Computed values

At the DFT (r2SCAN) level, Mg6ZnIn3 (P21/m) shows an electrons per atom (filled shells, Zn 3d) of 10, a band centre from the Fermi level (filled shells, Zn 3d) of -7.54 eV, an electrons per atom (filled shells, In 5s) of 1.6, a band centre from the Fermi level (filled shells, In 5s) of -5.57 eV, an electrons per atom (filled shells, In 5p) of 3.2 and a band centre from the Fermi level (filled shells, In 5p) of -2.95 eV.
According to r2SCAN+rVV10, SrAl (P63/mmc) has a resistivity times mean free path along worst axis of 90.0 ×10⁻¹⁶ Ω m².
At the DFT (r2SCAN) level, Ca8Cu3In4N5 (Immm) shows an electrons per atom (filled shells, Cu 3d) of 9.5, a band centre from the Fermi level (filled shells, Cu 3d) of -3.41 eV, an electrons per atom (filled shells, In 5s) of 1.4, a band centre from the Fermi level (filled shells, In 5s) of -5.00 eV, an electrons per atom (filled shells, In 5p) of 2.3 and a band centre from the Fermi level (filled shells, In 5p) of -2.45 eV.
At the r2SCAN with HSE06 band edges level, a Pb substitutional on Bi (PbBi) in AgBiSCl2 (Cmcm) (growth conditions giving the lowest defect formation energy) (remark: further charges may be stable) shows a formation energy with Fermi level in mid gap of 0.14 eV.
At the rVV10 level, Ti2Nb2SeS (Imma) shows a lowest optical phonon at the zone centre (negative if imaginary) of 67.14 cm⁻¹.
At the DFT (r2SCAN) level, Mg2CoAuN (P4/mmm) shows a calculated band gap of 0.00 eV.
According to r2SCAN+rVV10, cubic PrB6(111) grown on orthorhombic Hf3AlN(001) has a work of separation of 2.32 J/m², a shortest distance across of 1.63 Å and a contact potential of 0.45 eV.
At the DFT (r2SCAN) level, Nb3B2 (P4/mbm) shows a mean interband ε2 from 800 to 2500 nm of 36.
At the DFT (r2SCAN) level, Pd3BiAs (Immm) shows an electrons per atom (filled shells, Pd 4d) of 9.2, a band centre from the Fermi level (filled shells, Pd 4d) of -3.27 eV, an electrons per atom (filled shells, Bi 6s) of 1.8, a band centre from the Fermi level (filled shells, Bi 6s) of -11.07 eV, an electrons per atom (filled shells, Bi 6p) of 3.1 and a band centre from the Fermi level (filled shells, Bi 6p) of -3.25 eV.
According to r2SCAN+SOC, zinc tin arsenide (R3m) (remark: The undoped crystal's own electrons and holes change the coefficient by 10 μV/K or more up to 10¹⁹ per cm³ at 300 K, up to 10²⁰ at 600 K and up to 10²⁰ at 900 K, and the second set's often at heavier doping and lower temperature too. Those values, of which some even have their sign reversed, hang on the gap, and on giving electrons and holes the same relaxation time. r2SCAN usually makes a gap too narrow. HSE06 gives these bands a gap of 0.04 eV) has a undoped conductivity over relaxation time (a, 300 K) of 1.2 ×10¹⁸ per Ω m s, a undoped conductivity over relaxation time (a, 600 K) of 5.1 ×10¹⁸ per Ω m s, a undoped conductivity over relaxation time (a, 900 K) of 11 ×10¹⁸ per Ω m s, a undoped conductivity over relaxation time (c, 300 K) of 0.84 ×10¹⁸ per Ω m s, a undoped conductivity over relaxation time (c, 600 K) of 3.8 ×10¹⁸ per Ω m s and a undoped conductivity over relaxation time (c, 900 K) of 8.2 ×10¹⁸ per Ω m s.
According to hybrid DFT (HSE06), the Mg-Al pair (MgSc–AlSc) in C-type scandia (remark: the host may rearrange around Al_Sc–Mg_Sc(+2); another spin is within 0.1 eV) has a net spin moment (charge +2) of 3 μB.
According to r2SCAN+rVV10, CsYBe2Br8 (R-3) has a volume of 29.7 Å³/atom.
At the r2SCAN with HSE06 band edges level, a TaB2 contact to CdS(0001) (remark: this method failed a lab check: a barrier's change between two contacts on one III–V crystal; this method failed a lab check: a barrier's change between two nitrides or other such compounds on Si or Ge) shows an electron barrier of -0.321 eV and a hole barrier of 2.48 eV.
At the RPBE, Reuss's bound, as under hydrostatic pressure level, CoCO3 (R-3c) shows a bulk modulus of 94 GPa. Measurements on it find a bulk modulus of 125 GPa (calcite structure, powder, 300 K, high-pressure energy-dispersive XRD).
According to DFT (r2SCAN), La6CoIn2Ga (R-3) has a mean spins with what they induce (Co) of 1.33 μB.
At the the study of adsorption in HSE06+D4 (starting from r2SCAN's structures) level, the (110) surface plane of CuHg2AlTe4 (Pmn21) shows an adsorption energy of CO by HSE06+D4 of -0.51 eV.
According to r2SCAN+rVV10, rhombohedral LaAlO3(11-20) grown on cubic InP(110) has a work of separation of 0.830 J/m², a shortest distance across of 2.17 Å and an interface dipole of -0.419 eV.
According to HSEsol, Mg4HgSe2Te3 (Imm2) (cell parameters taken from Mg4MnSe2Te3) has a calculated band gap of 1.98 eV.
According to r2SCAN with HSE06 band edges, a RhSn2 contact to InAs(110) (remark: this method failed its lab check) has an electron barrier of -0.48 eV and a hole barrier of 0.73 eV.
At the r2SCAN+rVV10 level, cesium hexachloroniobate(V) (C2/c) shows an energy above hull of 0.0 meV/atom, a cohesive energy of 3.79 eV/atom and a density of 3.24 g/cm³.
At the hybrid DFT (HSE06) level, a Ge substitutional on Ag (GeAg) in silver indium selenide (R-3m) (substituted fraction x = 1/7) shows a calculated widest gap near the Fermi level of 0.778 eV and a calculated gap between filled and empty levels of 0.000 eV. Measurements on undoped AgInSe2 (chalcopyrite, I-42d) find a band gap of 1.22 eV (13 K, optical absorption).
According to PET-OMAD-S (machine-learned potential), NaMgP (P-6m2) has a formation energy of -0.40 eV/atom.
According to DFT (r2SCAN), a ScCo contact to diamond(111) has an interface energy of 2.17 J/m².
At the r2SCAN+rVV10 level, ScAsS3 (Pnma) (T = 600 K) shows a frequency below which heat is carried in 100 nm grains (50%) of 77 cm-1 and a frequency below which heat is carried in 100 nm grains (90%) of 165 cm-1.
At the revTPSS level, La3AsS2 (Immm) (remark: doubtful: it includes the strain energy of another functional's geometry) shows a formation energy of -2.05 eV/atom.
At the r2SCAN+rVV10 level, amorphous Sb29Se33S38 (remark: this method failed its lab check; its conductivities tend to be low) shows a thermal diffusivity at 300 K of 0.117 mm²/s.
According to DFT-PBEsol, TaIrSi (F-43m) (remark: without LO-TO splitting) has a highest zone-center phonon of 288 cm-1.
According to DFT (r2SCAN), NbCo (Pmma) has a lattice constant a of 4.350 Å, a lattice constant b of 2.726 Å, a lattice constant c of 4.693 Å, a density of 9.061 g/cm³, a mean distance to the nearest neighbour of 2.587 Å and a shortest distance from Co to another atom of 2.587 Å.
At the hybrid DFT (HSE06) level, BaPtZn (P63/mmc) (uniaxially strained by +1% along [11-20]) shows a calculated band gap of 0.00 eV.
According to PBEsol+SOC, Hf2SnC MAX phase (P63/mmc) has a resistivity at 300 K of 16.0 μΩ cm.
At the DFT (r2SCAN) level, Li3Y2ScSe6 (C2/m) shows an electron density of states mass of 1.2 m_e, an effective density of conduction states at 300 K of 3.2e+19 per cm³, a distance to the next conduction band of 0.40 eV, a hole mass of 0.79 m_e, a hole density of states mass of 2.3 m_e and an effective density of valence states at 300 K of 8.7e+19 per cm³.
At the DFT (r2SCAN) level, SrFe2As2 (I4/mmm) shows a calculated band gap of 0.00 eV.